Computed values

* Cs2AgBiBr6 (space group Fm-3m): DFT (r2SCAN) cell length a 11.34 Å, mass density 4.838 g/cc, nearest-neighbor distance averaged over all atoms 3.057 Å; vs experiment: a = 11.29 Å (293 K, powder X-ray diffraction)
* AlN, +1% biaxial strain parallel to (0001): DFT (PBEsol) cell length a 3.144 Å, unit-cell edge length c 4.952 Å, mass density 3.211 g/cc, nearest-neighbor distance averaged over all atoms 1.902 Å, smallest first-neighbour distance of aluminum 1.902 Å, longest Al–neighbour distance in the first coordination sphere 1.906 Å; vs experiment: unstrained AlN (hexagonal, P63mc): density = 3.28 g/cm³; unstrained AlN (wurtzite, P63mc): a = 3.111, c = 4.979 Å
* ZnTe, under 1.5 GPa pressure: DFT (PBEsol) cell length a 6.012 Å, mass density 5.898 g/cc, nearest-neighbor distance averaged over all atoms 2.603 Å, smallest first-neighbour distance of zinc 2.603 Å, longest Zn–neighbour distance in the first coordination sphere 2.603 Å, relative volume change -2.568 %; vs experiment: ZnTe (cubic, F-43m) at ambient pressure: a = 6.1 Å, density = 5.636 g/cm³ (single crystal, 298 K)
* Mo: DFT (PBEsol) cell length a 3.130 Å, mass density 10.39 g/cc, nearest-neighbor distance averaged over all atoms 2.711 Å; vs experiment: a = 3.147 Å (bcc, 298 K), density = 10300 kg/m³ (bcc)
* TaPbSe2 (space group P-6m2), uniaxial strain ε = -3% along [11-20]: DFT (LDA) cell length a 3.394 Å, unit-cell edge length c 9.316 Å, mass density 9.953 g/cc, nearest-neighbor distance averaged over all atoms 2.661 Å, smallest first-neighbour distance of tantalum 2.552 Å, longest Ta–neighbour distance in the first coordination sphere 2.575 Å; vs experiment: unstrained TaPbSe2 (P-6m2): a = 3.447, c = 9.353 Å (295 K, powder X-ray diffraction)
* cubic CaAuBi: DFT (PBEsol) cell length a 6.850 Å, mass density 9.216 g/cc, nearest-neighbor distance averaged over all atoms 2.966 Å; vs experiment: a = 6.851 Å (diffraction)
* NiAs-type AuSn: DFT (PBEsol) cell length a 4.336 Å, unit-cell edge length c 5.540 Å, mass density 11.62 g/cc, nearest-neighbor distance averaged over all atoms 2.816 Å, smallest first-neighbour distance of gold 2.770 Å, longest Au–neighbour distance in the first coordination sphere 2.861 Å; vs experiment: a = 4.32, c = 5.52 Å (NiAs type), density = 11.833 g/cm³ (287.8 K, specific gravity of alloy at this composition)
* In2SeS (space group R3m), I substituting for Se, 1 in 7: PBE+D3(BJ) cell length a 4.004 Å, unit-cell edge length c 24.61 Å, mean dopant–neighbour distance over the 3 closest atoms 2.974 Å, ΔV/V (per-atom volumes) 2.602 %
* Ge4SSe2Te (space group Pm): rev-vdW-DF2 cell length a 4.463 Å, b-axis lattice constant 3.920 Å, unit-cell edge length c 11.10 Å, mass density 5.199 g/cc, nearest-neighbor distance averaged over all atoms 2.556 Å, lattice parameter β (conventional cell) 90.44 deg
* MgZn2O3 (space group I-4m2): DFT (PBEsol) cell length a 3.242 Å, unit-cell edge length c 13.53 Å, mass density 4.744 g/cc, nearest-neighbor distance averaged over all atoms 1.972 Å
* rock-salt KBr (space group Fm-3m): DFT (PBEsol) cell length a 6.528 Å, mass density 2.841 g/cc, nearest-neighbor distance averaged over all atoms 3.264 Å, mean separation ⟨d⟩ between potassium and its 6 closest neighbors 3.264 Å; vs experiment: a = 6.59 Å (298 K), density = 2.747 g/cm³ (rock salt, single crystal, 300 K, X-ray density)
* NbWCo6 (space group P-6m2): DFT (PBEsol) cell length a 5.070 Å, unit-cell edge length c 4.067 Å, mass density 11.56 g/cc, nearest-neighbor distance averaged over all atoms 2.455 Å
* YC6 (space group P63/mmc): DFT (PBEsol) cell length a 4.326 Å, unit-cell edge length c 8.723 Å
* rhombohedral LaAlO3 (space group R-3c), under 9 GPa pressure: DFT (r2SCAN) cell length a 5.289 Å, unit-cell edge length c 12.93 Å, mass density 6.802 g/cc, nearest-neighbor distance averaged over all atoms 2.004 Å, smallest first-neighbour distance of aluminum 1.872 Å, longest Al–neighbour distance in the first coordination sphere 1.872 Å; vs experiment: LaAlO3 (pseudocubic perovskite, R-3c) at ambient pressure: density = 6.51 g/cm³ (single crystal, 298 K); LaAlO3 (rhombohedrally distorted perovskite, R-3c) at ambient pressure: a = 3.79 Å (pseudo-cubic cell)
* Ga3AlAs4 (space group P-4m2): DFT (PBEsol) cell length a 4.012 Å, unit-cell edge length c 11.30 Å, mass density 4.890 g/cc, nearest-neighbor distance averaged over all atoms 2.453 Å
* In2AlSb3 (space group P3m1): DFT (PBEsol) cell length a 4.527 Å, unit-cell edge length c 11.08 Å, mass density 5.251 g/cc, nearest-neighbor distance averaged over all atoms 2.742 Å
* YScAl2N4 (space group R-3m): DFT (PBEsol) cell length a 3.113 Å, unit-cell edge length c 30.04 Å, mass density 4.820 g/cc, nearest-neighbor distance averaged over all atoms 2.155 Å
* CdS (space group Cmc21): DFT (PBEsol) cell length a 4.130 Å, b-axis lattice constant 7.151 Å, unit-cell edge length c 6.721 Å, mass density 4.834 g/cc, nearest-neighbor distance averaged over all atoms 2.525 Å, mean separation ⟨d⟩ between sulfur and its 4 closest neighbors 2.526 Å; vs experiment: CdS (P63mc): density = 4.82 g/cm³ (300 K)
* RhCuAl2 (space group P4/mmm): DFT (PBEsol) cell length a 2.962 Å, unit-cell edge length c 5.941 Å, mass density 7.021 g/cc, nearest-neighbor distance averaged over all atoms 2.566 Å
* layered α-LiAlO2: DFT (PBEsol) cell length a 2.805 Å, unit-cell edge length c 14.20 Å, mass density 3.393 g/cc, nearest-neighbor distance averaged over all atoms 1.963 Å, smallest first-neighbour distance of oxygen 1.917 Å, longest O–neighbour distance in the first coordination sphere 2.103 Å; vs experiment: a = 2.799, c = 14.18 Å (α), density = 3.41 g/cm³ (α)
* rhombohedral GeTe: DFT (r2SCAN) cell length a 4.187 Å, unit-cell edge length c 11.01 Å, mass density 5.966 g/cc, nearest-neighbor distance averaged over all atoms 2.816 Å, smallest first-neighbour distance of tellurium 2.816 Å, longest Te–neighbour distance in the first coordination sphere 3.287 Å; vs experiment: a = 4.17, c = 10.66 Å (rhombohedral), density = 6.2 g/cm³ (approximate)
* KLaS2 (space group R-3m), +1.5% biaxial strain in the (0001) plane: DFT (PBEsol) cell length a 4.305 Å, unit-cell edge length c 21.43 Å, mass density 3.507 g/cc, nearest-neighbor distance averaged over all atoms 2.982 Å, smallest first-neighbour distance of potassium 3.248 Å, longest K–neighbour distance in the first coordination sphere 3.248 Å; vs experiment: unstrained KLaS2 (R-3m): a = 4.265 Å (X-ray diffraction)
* SrHgO2 (space group R-3m), -1.5% biaxial strain parallel to (0001): DFT (r2SCAN) cell length a 3.783 Å, unit-cell edge length c 19.33 Å, mass density 6.661 g/cc, nearest-neighbor distance averaged over all atoms 2.114 Å, smallest first-neighbour distance of strontium 2.511 Å, longest Sr–neighbour distance in the first coordination sphere 2.511 Å
* BeZnSe2 (space group R3m), +0.5% biaxial strain parallel to (0001): DFT (PBEsol) cell length a 3.825 Å, unit-cell edge length c 18.68 Å, mass density 4.890 g/cc, nearest-neighbor distance averaged over all atoms 2.280 Å, smallest first-neighbour distance of beryllium 2.209 Å, longest Be–neighbour distance in the first coordination sphere 2.306 Å